## triclinic C14H10O4N2 in P-1, #2
r2SCAN+rVV10 results
electron density-of-states effective mass: 3.0 m_0
electron effective density of states (Nc) at 300 K: 1.3e+20 per cm³
CB1–CB2 separation: 1.47 eV
effective mass of a hole (m*h): 17 m_0
hole DOS mass mdh: 14 m_0
effective density of states at the valence band edge at 300 K: 1.3e+21 per cm³

## Rb4K3AgF8 in R-3m
r²SCAN results
electron density-of-states effective mass: 0.64 m_0
electron effective density of states (Nc) at 300 K: 1.3e+19 per cm³
CB1–CB2 separation: 2.36 eV
effective mass of a hole (m*h): 19 m_0
hole DOS mass mdh: 29 m_0
effective density of states at the valence band edge at 300 K: 4e+21 per cm³

## Ca10(AsO4)6Se in P-3
r²SCAN results
electron density-of-states effective mass: 0.46 m_0
electron effective density of states (Nc) at 300 K: 7.8e+18 per cm³
CB1–CB2 separation: 1.32 eV
effective mass of a hole (m*h): 19 m_0
hole DOS mass mdh: 16 m_0
effective density of states at the valence band edge at 300 K: 1.6e+21 per cm³

## trigonal BaO6SbTa in P-31c, #163
r²SCAN results
electron density-of-states effective mass: 1.7 m_0
electron effective density of states (Nc) at 300 K: 5.6e+19 per cm³
CB1–CB2 separation: 0.00 eV
effective mass of a hole (m*h): 2.8 m_0
hole DOS mass mdh: 2.7 m_0
effective density of states at the valence band edge at 300 K: 1.1e+20 per cm³

## trigonal Ba3CeFe2O8 in P-3m1, #164
r2SCAN+U results
electron density-of-states effective mass: 28 m_0
electron effective density of states (Nc) at 300 K: 3.7e+21 per cm³
energy separation to the next conduction band of the same spin: 0.06 eV
effective mass of a hole (m*h): 8.2 m_0
hole DOS mass mdh: 9.7 m_0
effective density of states at the valence band edge at 300 K: 7.6e+20 per cm³

## monoclinic AgKO6P2 in P2_1/c, #14
r²SCAN results
electron density-of-states effective mass: 0.55 m_0
electron effective density of states (Nc) at 300 K: 1e+19 per cm³
CB1–CB2 separation: 0.64 eV
effective mass of a hole (m*h): 15 m_0
hole DOS mass mdh: 13 m_0
effective density of states at the valence band edge at 300 K: 1.2e+21 per cm³

## CaZn2Sb2 in P-3m1
r2SCAN+rVV10 results
electron density-of-states effective mass: 0.34 m_0
electron effective density of states (Nc) at 300 K: 5.1e+18 per cm³
CB1–CB2 separation: 1.45 eV
effective mass of a hole (m*h): 0.26 m_0
hole DOS mass mdh: 0.49 m_0
effective density of states at the valence band edge at 300 K: 8.5e+18 per cm³
observed: hole mass 0.58 m_e (powder, 300 K, density-of-states mass from Seebeck and Hall data)

## cubic AgAl5Te8 in F-43m, #216
r2SCAN+rVV10 results
electron density-of-states effective mass: 0.10 m_0
electron effective density of states (Nc) at 300 K: 8e+17 per cm³
CB1–CB2 separation: 0.27 eV
effective mass of a hole (m*h): 0.55 m_0
hole DOS mass mdh: 3.6 m_0
effective density of states at the valence band edge at 300 K: 1.7e+20 per cm³

## monoclinic S4SnTl2U in P2/m, #10
r2SCAN+rVV10 results
electron density-of-states effective mass: 7.3 m_0
electron effective density of states (Nc) at 300 K: 4.9e+20 per cm³
energy separation to the next conduction band of the same spin: 0.00 eV
effective mass of a hole (m*h): 2.0 m_0
hole DOS mass mdh: 5.3 m_0
effective density of states at the valence band edge at 300 K: 3.1e+20 per cm³

## CaS3O10 in P21/c
r²SCAN results
electron density-of-states effective mass: 0.97 m_0
electron effective density of states (Nc) at 300 K: 2.4e+19 per cm³
CB1–CB2 separation: 0.20 eV
effective mass of a hole (m*h): 11 m_0
hole DOS mass mdh: 11 m_0
effective density of states at the valence band edge at 300 K: 9.7e+20 per cm³

## FePdTeO6 in C2
r2SCAN+U results
electron density-of-states effective mass: 5.6 m_0
electron effective density of states (Nc) at 300 K: 3.3e+20 per cm³
energy separation to the next conduction band of the same spin: 0.01 eV
effective mass of a hole (m*h): 23 m_0
hole DOS mass mdh: 15 m_0
effective density of states at the valence band edge at 300 K: 1.4e+21 per cm³

## rhombohedral Dy2O3 in R-3c, #167
r²SCAN results
electron density-of-states effective mass: 0.47 m_0
electron effective density of states (Nc) at 300 K: 8.2e+18 per cm³
CB1–CB2 separation: 1.52 eV